Calculated properties

crystal; space group; system; theory; result; experimental value
PdAs2O6; P-31m; -; LAK; density of states within about 0.2 eV of the Fermi level 0.451 states/eV per atom; -
orthorhombic zirconium titanium vanadium oxide Zr2Ti3VO2; Imm2; uniaxially strained by -3.6% along [010]; hybrid DFT (HSE06); "density of states within about 0.2 eV of the Fermi level 0.419 states/eV per atom; energy relative to the unstrained cell 16.09 meV/atom; uniaxial stress, positive in tension -10.16 GPa"; -
SrNi4In2; I4/mcm; (101) surface, 5.5 Å film; DFT (PBEsol); density of states within about 0.2 eV of the Fermi level 0.911 states/eV per atom; -
cubic Cr-Ir-Rh compound Cr6IrRh; Pm-3; (001) in-plane biaxial strain of +2%, no out-of-plane cell relaxation; DFT (PBEsol); "density of states within about 0.2 eV of the Fermi level 1.607 states/eV per atom; energy relative to the unstrained cell 18.97 meV/atom; mean in-plane stress, positive in tension 12.14 GPa"; -
tetragonal Ba-Mg-Cd-Ga compound BaMg2CdGa; I4mm; -; OFR2; density of states within about 0.2 eV of the Fermi level 0.616 states/eV per atom; -
LaPtP; P-6m2; -; r2SCAN-L; "density of states within about 0.2 eV of the Fermi level 0.359 states/eV per atom; mean Fermi velocity 3.207 10⁵ m/s"; -
hexagonal Zr-Ru-Sn compound ZrRuSn; P-62m; using the ZrRuAl cell parameters; hybrid DFT (HSE06); "density of states within about 0.2 eV of the Fermi level 0.402 states/eV per atom; spin polarisation near the Fermi level 14.66 %; largest spin moment on one atom 0.407 μB"; -
tetragonal Ag-Pt-Ni-Zn compound AgPtNiZn; I-4m2; using the MgPtNiZn cell parameters; rSCAN; "density of states within about 0.2 eV of the Fermi level 0.469 states/eV per atom; mean Fermi velocity 5.797 10⁵ m/s; largest spin moment on one atom 0.056 μB"; -
NbW2Co4; I4mm; -; DFT (r2SCAN); "density of states within about 0.2 eV of the Fermi level 0.631 states/eV per atom; spin polarisation near the Fermi level 0.31 %; largest spin moment on one atom 1.817 μB"; -
RbZn5; P6/mmm; -; DFT (PBEsol); "density of states within about 0.2 eV of the Fermi level 0.419 states/eV per atom; Drude plasma energy (mean over directions) 6.177 eV; Drude plasma energy (in the basal plane) 4.621 eV; Drude plasma energy (along c) 8.471 eV; resistivity times mean free path, ρλ (mean over directions) 11.21 10⁻¹⁶ Ω m²; resistivity times mean free path, ρλ (in the basal plane) 17.13 10⁻¹⁶ Ω m²"; -
orthorhombic Ag2HgPbS2Se2; Fmm2; -; TASK; density of states within about 0.2 eV of the Fermi level 0.092 states/eV per atom; -
CsCl-type YIn; -; -; mBEEF; "density of states within about 0.2 eV of the Fermi level 0.525 states/eV per atom; mean Fermi velocity 4.788 10⁵ m/s; Drude plasma energy (mean over directions) 3.906 eV; resistivity times mean free path, ρλ (mean over directions) 20.36 10⁻¹⁶ Ω m²"; -
PtSn4-type IrSn4; -; -; DFT (PBEsol); density of states within about 0.2 eV of the Fermi level 0.394 states/eV per atom; -
orthorhombic zirconium triselenide (ZrSe3); Cmcm; (010) in-plane biaxial strain of -3%, no out-of-plane cell relaxation; optB88-vdW; density of states within about 0.2 eV of the Fermi level 0.096 states/eV per atom; -
orthorhombic calcium copper oxide Ca2Cu3O5 (100) surface; Cmmm; 7.7 Å thick film; DFT (r2SCAN); density of states within about 0.2 eV of the Fermi level 0.576 states/eV per atom; -
hexagonal Co-Ni compound Co3Ni; P6_3/mmc; uniaxially strained by -2.4% along [1-100]; optB88-vdW; "density of states within about 0.2 eV of the Fermi level 0.676 states/eV per atom; spin polarisation near the Fermi level -55.12 %; largest spin moment on one atom 1.579 μB"; -
tetragonal Hf-Rh-Al compound HfRh2Al5 (100) surface; I4/mmm; 8.1 Å thick film; hybrid DFT (HSE06); density of states within about 0.2 eV of the Fermi level 0.437 states/eV per atom; -
orthorhombic Mo-Ag-Co compound MoAg2Co; Cmcm; -; DFT-LDA; density of states within about 0.2 eV of the Fermi level 1.130 states/eV per atom; -
tetragonal titanium cobalt nickel germanide TiCoNi2Ge2; P4mm; -; hybrid DFT (HSE06); "density of states within about 0.2 eV of the Fermi level 0.295 states/eV per atom; spin polarisation near the Fermi level -26.33 %; largest spin moment on one atom 2.315 μB"; -
tetragonal Ca-Pd-Zn compound CaPd2Zn2; I4/mmm; -; LDA (VWN); density of states within about 0.2 eV of the Fermi level 0.347 states/eV per atom; -
LaMnGe; P4/nmm; -; DFT-LDA; "density of states within about 0.2 eV of the Fermi level 1.086 states/eV per atom; spin polarisation near the Fermi level -51.81 %; largest spin moment on one atom 1.514 μB; magnetocrystalline anisotropy (positive for an easy axis) 0.197 meV/atom; magnetocrystalline anisotropy per volume (positive for an easy axis) 1.601 MJ/m³; orbital moment of the most magnetic element 0.021 μB"; ordered moment = 3.58 μB (for Mn, 2 K, neutron powder diffraction)
orthorhombic Hf3SiO; Cmcm; at 4.5 GPa; DFT (r2SCAN); density of states within about 0.2 eV of the Fermi level 0.261 states/eV per atom; -
tetragonal Y-Sc-Pd compound YSc2Pd3 (110) surface; P4/mmm; 9.4 Å thick film; hybrid DFT (HSE06); density of states within about 0.2 eV of the Fermi level 0.445 states/eV per atom; -
orthorhombic LaInSiSn; Pmmm; using the LaInGaSn cell parameters; DFT (r2SCAN); "density of states within about 0.2 eV of the Fermi level 0.488 states/eV per atom; Drude plasma energy (mean over directions) 6.783 eV; resistivity times mean free path, ρλ (mean over directions) 10.88 10⁻¹⁶ Ω m²"; -
tetragonal Y-Rh-Zn compound Y3RhZn2; P4/mmm; -; vdW-DF3-opt1; density of states within about 0.2 eV of the Fermi level 0.733 states/eV per atom; -
tetragonal gadolinium manganese silicide GdMn2Si2; I4/mmm; +0.8% biaxial strain parallel to (001); PBEsol+SOC; "density of states within about 0.2 eV of the Fermi level 0.545 states/eV per atom; largest spin moment on one atom 6.724 μB; largest orbital moment on one atom, in size 0.028 μB"; -
cubic Ca-Zn compound Ca3Zn; Pm-3m; using the Ca3Mg cell parameters; r2SCAN-L; density of states within about 0.2 eV of the Fermi level 1.115 states/eV per atom; -
InAlS2; I4/mcm; (100) surface, 11.7 Å film; DFT-LDA; density of states within about 0.2 eV of the Fermi level 0.110 states/eV per atom; -
YNi2B2C; I4/mmm; +2.4% biaxial strain in the (100) plane; DFT-LDA; density of states within about 0.2 eV of the Fermi level 0.527 states/eV per atom; -
rhombohedral Zr-Rh-Ga compound ZrRh4Ga3; R-3m; +2% biaxial strain parallel to (0001); vdW-DF-cx; density of states within about 0.2 eV of the Fermi level 0.612 states/eV per atom; -
tetragonal hafnium nickel boride HfNi2B2; I4/mmm; -; hybrid DFT (HSE06); density of states within about 0.2 eV of the Fermi level 0.357 states/eV per atom; -
orthorhombic dicobalt germanide (Co2Ge); Pnma; (100) slab, 9.9 Å thick film; DFT (PBEsol); "density of states within about 0.2 eV of the Fermi level 1.228 states/eV per atom; spin polarisation near the Fermi level -50.07 %; largest spin moment on one atom 1.382 μB"; -